crystal	symmetry	method	result	experiment
θ-Fe4Al13	C2/m	vdW-DF2	Fe spin moment 0.00 Bohr magnetons	-
LuFe2O4	R-3m	rev-vdW-DF2	Fe spin moment 3.33 Bohr magnetons	-
Fe2MnSi	Fm-3m	optB88-vdW	Fe spin moment 0.56 Bohr magnetons; Mn spin moment 2.47 Bohr magnetons	ordered moment 2.3 μB (L2_1 full Heusler, for Mn, neutron diffraction)
K2FeGe3Se8	P2_1	MS2	Fe spin moment 3.25 Bohr magnetons	-
D03 Fe3Ga	Fm-3m	r²SCANh	Fe spin moment 3.08 Bohr magnetons	ordered moment 1.5 μB (for Fe, 298 K, site A)